alpha-strontium aluminate by DD-r2SCANH with spin-orbit coupling => theoretical band gap 8.01 eV; vs experiment: optical gap = 6.5 eV (onset of fundamental absorption in VUV spectra)
Ba3MgTa2O9 [P63/mmc] by HSE06 => theoretical band gap 5.18 eV
LiPbBr3 [P21/m] by PBEsol => theoretical band gap 2.88 eV
C6H6CuN8O4 [P21/c] by HSE06 => theoretical band gap 4.23 eV
BaPd2Ge [R-3m], (11-20) surface, 8.7 Å film by r2SCAN+rVV10 => theoretical band gap 0.00 eV
SiSe2 [P21/c] by HSE06+D3 => theoretical band gap 3.31 eV; vs experiment: SiSe2 (phase not stated): band gap = 2.4 eV
Cs2Ba2SrO4 [R3m] by HSE06 => theoretical band gap 2.49 eV
Li3AgSe2 [Ibam] by r2SCAN => theoretical band gap 2.70 eV
LuRu [Pm-3m] by PBEsol => theoretical band gap 0.00 eV
Sr3NiRhO6 [R-3c] by HSE06 => theoretical band gap 1.43 eV
CsH2I [Pmmn] by HISS => theoretical band gap 5.84 eV
Fr2Cs2CuBr3 [Cmmm] by DD-r2SCANH => theoretical band gap 3.72 eV
CoGaWO6 [P42nm] by r2SCAN+U => theoretical band gap 1.84 eV
calcium chloride [Pbcn] by r2SCAN+rVV10 => theoretical band gap 6.15 eV; vs experiment: CaCl2 (Pnnm): band gap = 10.5 eV (single crystal, XPS and quantum yield)
CdInICl2 [P21/m] by HSE06 => theoretical band gap 2.83 eV
VWS2Se2 [Cm] by HSE06 => theoretical band gap 0.00 eV
rhombohedral yttrium oxyfluoride by r2SCANh => theoretical band gap 6.38 eV; vs experiment: band gap = 7.2 eV (powder)
Sb2S2Te, sheet by HSE06+D3 => theoretical band gap 1.53 eV
CaCu3PdZn2 [Fmm2], biaxially strained by -1.6% in the (001) plane by PBEsol => theoretical band gap 0.00 eV
Zr10Sn7 [P-31m] by r2SCAN+rVV10 => theoretical band gap 0.00 eV
LaLiCdAs2 [P3m1], +0.75% biaxial strain in the (0001) plane by DSH => theoretical band gap 1.23 eV
Sr-åkermanite (strontium magnesium disilicate) by r2SCAN+rVV10 => theoretical band gap 5.21 eV; vs experiment: optical gap = 7.0 eV (roughly, between 10 K and room temperature, from the excitation spectra of Eu²⁺)
CaPb2PtO6 [Cmmm] by HSE06 => theoretical band gap 0.00 eV
Sr2UN3 [Fddd] by HSE06 => theoretical band gap 2.19 eV
BaCdOPo [P63mc], biaxially strained by +2.25% in the (10-10) plane by DD-RSH-CAM (remark: doubtful: the k-mesh, or the interpolation on it, may be too coarse) => theoretical band gap 1.29 eV
Rb2Sc2SnS6 [C2/m] by r2SCAN+rVV10 => theoretical band gap 1.58 eV
Mo2CrS2Se4 [P3m1], -1% biaxial strain in the (0001) plane by HSE06 (remark: not the ground state; doubtful) => theoretical band gap 0.00 eV
PdAgC4N4 [Cmcm] by HSE06+D3(BJ) => theoretical band gap 0.00 eV
Sr2SF2 [P-3m1] by r2SCAN+rVV10 => theoretical band gap 3.80 eV
Sb2SSe2 [C2/m] by SCAN0 => theoretical band gap 0.82 eV; vs experiment: Sb2SSe2 (alloy, Pnma): band gap = 1.25 eV (nanostructure, optical absorption)
Rb2ZnAsH [P21/m] by HSE06 => theoretical band gap 2.32 eV
Al3In3SbAs5 [Cm] by optB86b-vdW (remark: doubtful: the gap is so narrow that the bands may be crossed or inverted) => theoretical band gap 0.12 eV